Simulation summary

Compound	Space group	System	experiment	Method	Result
ordered HfS0.5Se1.5	P-3m1, trigonal	-	HfS0.5Se1.5 (alloy, P-3m1): band gap = 1.35 eV (300 K, optical absorption edge)	HISS+SOC	calculated band gap 1.38 eV
HfVGe	P4/nmm, tetragonal	-	-	DFT-r2SCAN	V quadrupolar coupling magnitude 0.557 MHz; V NQR frequency ν_NQR (highest line) 0.119 MHz; electric field gradient Vzz at Ge -0.37 ×10²¹ V/m²; asymmetry parameter of the electric field gradient at Ge 0.00; Ge quadrupolar coupling magnitude 1.77 MHz; Ge NQR frequency ν_NQR (highest line) 0.294 MHz
YAuAl	Pnma, orthorhombic	-	-	DFT-r2SCAN	ρ × λ (worst axis) 28.2 ×10⁻¹⁶ Ω m²
ordered W0.5Mo0.5TeSe	P-6m2, hexagonal	-	-	r2SCAN+rVV10	electric field gradient Vzz at Te -15.2 ×10²¹ V/m²; asymmetry parameter of the electric field gradient at Te 0.00; electric field gradient Vzz at Se -11.1 ×10²¹ V/m²; asymmetry parameter of the electric field gradient at Se 0.00
Ba2Sr5	C2/c, monoclinic	-	-	DFT-r2SCAN	free-carrier plasma frequency 1.17 eV; Fermi velocity vF (rms) 2.64 ×10⁵ m/s; ρ0λ product 115 ×10⁻¹⁶ Ω m²; lowest free-carrier plasma energy 0.89 eV; largest intraband plasma frequency 1.58 eV; ρλ product along the best axis 68.8 ×10⁻¹⁶ Ω m²
Na14Cd2O9	P-3, trigonal	In_Cd center, in the growth that favours it most	-	r2SCAN with HSE06 band edges	ΔEf(q = +1) with the Fermi energy at the VBM -1.97 eV; ΔEf(q = 0) with the Fermi energy at the VBM 0.82 eV
CdInAlTeSe3	P1, triclinic	-	-	r2SCAN+SOC	VB spin splitting 0.00 meV; valence-band linear Rashba/Dresselhaus spin-splitting coefficient 0.13 eV Å; energy separation of the spin-split conduction bands 0.00 meV; spin-splitting coefficient αCB 0.23 eV Å
Sn4SeS3	Pm	-	-	r2SCAN+rVV10	Sn 5s orbital occupancy per atom 1.8; band center ε_5s − E_VBM of occupied Sn states -5.88 eV; Sn 5p orbital occupancy per atom 1.8; Se 4p orbital occupancy per atom 4.5; band center ε_4p − E_VBM of occupied Se states -3.06 eV; S 3p orbital occupancy per atom 4.6
VCr11Si24	F222, orthorhombic	-	-	r2SCANh	volume per atom 11.5 Å3/atom
CuAsSe2	Pnma	sheet, 2 layers	-	r2SCAN+rVV10	cleavage energy 0.61 J m⁻²
Nb6Mo5Ru	Immm	-	-	DFT-r2SCAN	free-carrier plasma energy without interband screening 6.49 eV; lowest unscreened intraband plasma energy over electric-field directions 6.30 eV; energy of the lowest plasmon mode 10.90 eV; Q_LSP (−ε′/ε″) at 633 nm 0.14; solar absorptance αs (opaque) 33 %; fraction of daylight transmitted by a 10-nm-thick film 17 %
Ca2Nb3O8	C2/m, monoclinic	-	-	DFT-r2SCAN	modulus of rigidity (G) 44.3 GPa; Young's modulus 120 GPa; Poisson ratio 0.35; crystallographic density Dx 4.67 g cm⁻³; hydrostatic bulk modulus 136 GPa; elastic anisotropy index Aᵁ 1.8
Ti2VW	Fm-3m, cubic	-	-	r2SCAN+rVV10	bulk elastic modulus 168 GPa
Y3As2S	Immm, orthorhombic	-	-	DFT-r2SCAN	ε2 at 0.5 eV excluding the intraband (Drude) term 4.4; ε2 at 0.75 eV excluding the intraband (Drude) term 1.0; ε2 at 1 eV excluding the intraband (Drude) term 0.41; ε2 at 1.25 eV excluding the intraband (Drude) term 0.23; ε2 at 1.5 eV excluding the intraband (Drude) term 0.15; ε2 at 2 eV excluding the intraband (Drude) term 3.1
CdS	R3m, rhombohedral	hole transport	-	HSE06+SOC	Seebeck coefficient S at T = 900 K and doping concentration 1e+18 cm⁻³ 727 μV/K; Seebeck coefficient S at T = 900 K and doping concentration 1e+19 cm⁻³ 529 μV/K; Seebeck coefficient S at T = 900 K and doping concentration 1e+20 cm⁻³ 333 μV/K; Seebeck coefficient S at T = 900 K and doping concentration 1e+21 cm⁻³ 152 μV/K
MoNi4Pt3	I4/mmm, tetragonal	-	-	DFT-r2SCAN	free-carrier plasma energy without interband screening 4.16 eV; lowest unscreened intraband plasma energy over electric-field directions 3.50 eV; energy of the lowest plasmon mode 22.81 eV; Q_LSP (−ε′/ε″) at 633 nm 0.45; solar absorptance αs (opaque) 28 %; fraction of daylight transmitted by a 10-nm-thick film 12 %